Computed values

hcp yttrium (Y) (space group #194), at 1 GPa by PET-OMAD-S (machine-learned potential) → lowest optical phonon frequency at Γ (imaginary shown as negative) 94.24 cm^-1, average linear thermal expansion coefficient at 300 K 6.695 10⁻⁶/K, Grüneisen parameter at 300 K 0.579, isobaric heat capacity at 300 K 24.52 J/(mol K), S_298.15 44.56 J/(mol K) [lab value: Y (P63/mmc) at ambient pressure: Grüneisen parameter 1, heat capacity 26.5 J/(mol K) (293 K); Y (hcp, P63/mmc) at ambient pressure: linear thermal expansion coefficient 10.6 10⁻⁶/K (298 K), standard entropy 44.48 J/(mol K) (298 K)]
rutile-type magnesium dihydride (MgH2) by DFT (PBEsol) → lowest optical phonon frequency at Γ (imaginary shown as negative) 182.3 cm^-1, c-axis coefficient of thermal expansion (CTE) at 300 K 7.422 10⁻⁶/K, isobaric heat capacity at 300 K 36.15 J/(mol K), S_298.15 32.70 J/(mol K) [lab value: heat capacity 35.4 J/(mol K) (single crystal, 298 K), standard entropy 31.1 J/(mol K) (single crystal, 298 K)]
C₃HfZr₂ (space group #139) by DFT (PBEsol) → lowest optical phonon frequency at Γ (imaginary shown as negative) 152.0 cm^-1, average linear thermal expansion coefficient at 300 K 5.348 10⁻⁶/K, Grüneisen parameter at 300 K 1.556, isobaric heat capacity at 300 K 114.18 J/(mol K), S_298.15 107.40 J/(mol K)
AlB2-type tantalum diboride (TaB2) (space group #191), at 3 GPa by DFT (PBEsol) → lowest optical phonon frequency at Γ (imaginary shown as negative) 420.4 cm^-1, average linear thermal expansion coefficient at 300 K 5.829 10⁻⁶/K, in-plane (⊥ c) coefficient of linear thermal expansion at 300 K 3.077 10⁻⁶/K, c-axis coefficient of thermal expansion (CTE) at 300 K 11.33 10⁻⁶/K, Grüneisen parameter at 300 K 1.896, isobaric heat capacity at 300 K 49.98 J/(mol K) [lab value: TaB2 (P6/mmm) at ambient pressure: linear thermal expansion coefficient 8.5 10⁻⁶/K (mean coefficient, dilatometry), linear thermal expansion coefficient 5.85 10⁻⁶/K (polycrystal, in the basal plane, 298 to 1023 K, high-temperature X-ray diffraction), linear thermal expansion coefficient 7.14 10⁻⁶/K (along c, 300 to 1000 K, X-ray diffraction), heat capacity 48.12 J/(mol K) (298.15 K)]
L10 PtZn, at 7.5 GPa by PET-OMAD-S (machine-learned potential) → lowest optical phonon frequency at Γ (imaginary shown as negative) 173.9 cm^-1, average linear thermal expansion coefficient at 300 K 10.45 10⁻⁶/K, Grüneisen parameter at 300 K 2.402, isobaric heat capacity at 300 K 48.60 J/(mol K), S_298.15 71.46 J/(mol K)
CuScSn (space group #216) by DFT (PBEsol) → lowest optical phonon frequency at Γ (imaginary shown as negative) 185.6 cm^-1, average linear thermal expansion coefficient at 300 K 11.03 10⁻⁶/K, Grüneisen parameter at 300 K 1.553, isobaric heat capacity at 300 K 71.94 J/(mol K), S_298.15 96.96 J/(mol K)
C₂CaCdO₆ (space group #148) by DFT (PBEsol) → lowest optical phonon frequency at Γ (imaginary shown as negative) 93.56 cm^-1, average linear thermal expansion coefficient at 300 K 7.574 10⁻⁶/K, Grüneisen parameter at 300 K 0.853, isobaric heat capacity at 300 K 162.7 J/(mol K), S_298.15 189.5 J/(mol K)
GeRu₄Si₃ (space group #146) by PET-OMAD-S (machine-learned potential) → lowest optical phonon frequency at Γ (imaginary shown as negative) 132.8 cm^-1, average linear thermal expansion coefficient at 300 K 5.362 10⁻⁶/K, Grüneisen parameter at 300 K 1.090, isobaric heat capacity at 300 K 178.24 J/(mol K), S_298.15 203.36 J/(mol K)
GeO₄Si (space group #82) by PET-OMAD-S (machine-learned potential) → lowest optical phonon frequency at Γ (imaginary shown as negative) 156.6 cm^-1, average linear thermal expansion coefficient at 300 K 12.52 10⁻⁶/K, Grüneisen parameter at 300 K 0.531, isobaric heat capacity at 300 K 99.06 J/(mol K), S_298.15 101.28 J/(mol K)
γ-titanium monoaluminide (TiAl) by DFT (PBEsol) → lowest optical phonon frequency at Γ (imaginary shown as negative) 270.8 cm^-1, average linear thermal expansion coefficient at 300 K 9.211 10⁻⁶/K, Grüneisen parameter at 300 K 1.388, isobaric heat capacity at 300 K 46.12 J/(mol K), S_298.15 48.26 J/(mol K) [lab value: TiAl (δ): standard entropy 52.3 J/(mol K) (298 K); TiAl (L1_0, P4/mmm): linear thermal expansion coefficient 11 10⁻⁶/K]
elpasolite Cs₂F₆InNa by DFT (PBEsol) → lowest optical phonon frequency at Γ (imaginary shown as negative) 70.66 cm^-1, average linear thermal expansion coefficient at 300 K 30.51 10⁻⁶/K, Grüneisen parameter at 300 K 1.638, isobaric heat capacity at 300 K 238.2 J/(mol K), S_298.15 338.0 J/(mol K)
AsIn₄P₃ (space group #121) by PET-OMAD-S (machine-learned potential) → lowest optical phonon frequency at Γ (imaginary shown as negative) 62.35 cm^-1, average linear thermal expansion coefficient at 300 K 4.156 10⁻⁶/K, Grüneisen parameter at 300 K 0.529, isobaric heat capacity at 300 K 183.68 J/(mol K), S_298.15 271.92 J/(mol K)
PdS (space group P42/mmc) by DFT (PBE) → lowest optical phonon frequency at Γ (imaginary shown as negative) 108.0 cm^-1, average linear thermal expansion coefficient at 300 K 5.412 10⁻⁶/K, in-plane (⊥ c) coefficient of linear thermal expansion at 300 K 4.480 10⁻⁶/K, c-axis coefficient of thermal expansion (CTE) at 300 K 7.277 10⁻⁶/K, Grüneisen parameter at 300 K 0.791, isobaric heat capacity at 300 K 44.50 J/(mol K) [lab value: PdS (P42/m): heat capacity 43.64 J/(mol K) (298.15 K, adiabatic)]
NiSiTa (space group #216) by DFT (PBEsol) → lowest optical phonon frequency at Γ (imaginary shown as negative) 239.2 cm^-1, average linear thermal expansion coefficient at 300 K 6.923 10⁻⁶/K, Grüneisen parameter at 300 K 1.616, isobaric heat capacity at 300 K 69.96 J/(mol K), S_298.15 88.02 J/(mol K)
Li2PtAl (space group F-43m) by PET-OMAD-S (machine-learned potential) → lowest optical phonon frequency at Γ (imaginary shown as negative) 210.9 cm^-1, average linear thermal expansion coefficient at 300 K 14.97 10⁻⁶/K, Grüneisen parameter at 300 K 1.485, isobaric heat capacity at 300 K 86.44 J/(mol K), S_298.15 99.88 J/(mol K)
α-scandium (Sc) by DFT (PBEsol) → lowest optical phonon frequency at Γ (imaginary shown as negative) 135.6 cm^-1, average linear thermal expansion coefficient at 300 K 8.889 10⁻⁶/K, Grüneisen parameter at 300 K 0.872, isobaric heat capacity at 300 K 25.10 J/(mol K), S_298.15 34.02 J/(mol K) [lab value: linear thermal expansion coefficient 10 10⁻⁶/K, Grüneisen parameter 1.16 (hcp (α), 298 K), heat capacity 25.51 J/(mol K) (α, 298 K), standard entropy 35 J/(mol K) (298 K)]
thallium bismuth diselenide (TlBiSe₂) (space group #166) by PET-OMAD-S (machine-learned potential) → lowest optical phonon frequency at Γ (imaginary shown as negative) 44.84 cm^-1, average linear thermal expansion coefficient at 300 K 20.35 10⁻⁶/K, Grüneisen parameter at 300 K 1.656, isobaric heat capacity at 300 K 101.20 J/(mol K), S_298.15 205.56 J/(mol K)
InN₂Sc (space group #156) by DFT (PBEsol) → lowest optical phonon frequency at Γ (imaginary shown as negative) 121.5 cm^-1, direction-averaged optical dielectric constant 6.943, average linear thermal expansion coefficient at 300 K 3.118 10⁻⁶/K, Grüneisen parameter at 300 K 0.589, isobaric heat capacity at 300 K 76.84 J/(mol K), S_298.15 80.68 J/(mol K)
AlB2-type ScB2 (space group P6/mmm), at 5 GPa by PET-OMAD-S (machine-learned potential) → lowest optical phonon frequency at Γ (imaginary shown as negative) 428.9 cm^-1, average linear thermal expansion coefficient at 300 K 6.167 10⁻⁶/K, in-plane (⊥ c) coefficient of linear thermal expansion at 300 K 3.178 10⁻⁶/K, c-axis coefficient of thermal expansion (CTE) at 300 K 12.15 10⁻⁶/K, Grüneisen parameter at 300 K 1.246, isobaric heat capacity at 300 K 48.39 J/(mol K) [lab value: ScB2 (AlB2 type, P6/mmm) at ambient pressure: linear thermal expansion coefficient 7.6 10⁻⁶/K (along c, 293 to 873 K, X-ray diffraction); ScB2 (P6/mmm) at ambient pressure: linear thermal expansion coefficient 7.1 10⁻⁶/K (293 to 873 K, average over directions)]
zirconium titanate (ZrTiO₄) (space group #141) by PET-OMAD-S (machine-learned potential) → lowest optical phonon frequency at Γ (imaginary shown as negative) 130.2 cm^-1, average linear thermal expansion coefficient at 300 K 3.192 10⁻⁶/K, Grüneisen parameter at 300 K 0.723, isobaric heat capacity at 300 K 113.16 J/(mol K), S_298.15 114.30 J/(mol K) [lab value: ZrTiO4 (Pbcn): linear thermal expansion coefficient 7.5 10⁻⁶/K (300 K), heat capacity 114 J/(mol K) (298 K), standard entropy 116.7 J/(mol K) (298 K)]
Li2RhAl (space group F-43m) by DFT (PBEsol) → lowest optical phonon frequency at Γ (imaginary shown as negative) 235.2 cm^-1, average linear thermal expansion coefficient at 300 K 13.33 10⁻⁶/K, Grüneisen parameter at 300 K 1.314, isobaric heat capacity at 300 K 85.84 J/(mol K), S_298.15 91.68 J/(mol K)
niobium(III) nitride (NbN) (space group #109) by PET-OMAD-S (machine-learned potential) → lowest optical phonon frequency at Γ (imaginary shown as negative) 187.8 cm^-1, average linear thermal expansion coefficient at 300 K 5.416 10⁻⁶/K, in-plane (⊥ c) coefficient of linear thermal expansion at 300 K 8.073 10⁻⁶/K, c-axis coefficient of thermal expansion (CTE) at 300 K 0.103 10⁻⁶/K, Grüneisen parameter at 300 K 1.618, isobaric heat capacity at 300 K 38.26 J/(mol K) [lab value: NbN (cubic, Fm-3m): linear thermal expansion coefficient 10.1 10⁻⁶/K (293 to 1273 K); NbN (fcc, Fm-3m): linear thermal expansion coefficient 10.1 10⁻⁶/K; NbN (phase not stated): linear thermal expansion coefficient 10.1 10⁻⁶/K (293 to 543 K), heat capacity 10.3 cal/(mol K) (298 K)]
KLaO₂ (space group #166) by PET-OMAD-S (machine-learned potential) → lowest optical phonon frequency at Γ (imaginary shown as negative) 106.4 cm^-1, average linear thermal expansion coefficient at 300 K 12.39 10⁻⁶/K, in-plane (⊥ c) coefficient of linear thermal expansion at 300 K 13.97 10⁻⁶/K, c-axis coefficient of thermal expansion (CTE) at 300 K 9.233 10⁻⁶/K, Grüneisen parameter at 300 K 1.717, isobaric heat capacity at 300 K 93.00 J/(mol K)
B20 rhenium monosilicide (ReSi) by DFT (PBEsol) → lowest optical phonon frequency at Γ (imaginary shown as negative) 128.7 cm^-1, average linear thermal expansion coefficient at 300 K 6.091 10⁻⁶/K, Grüneisen parameter at 300 K 1.825, isobaric heat capacity at 300 K 45.08 J/(mol K), S_298.15 53.46 J/(mol K)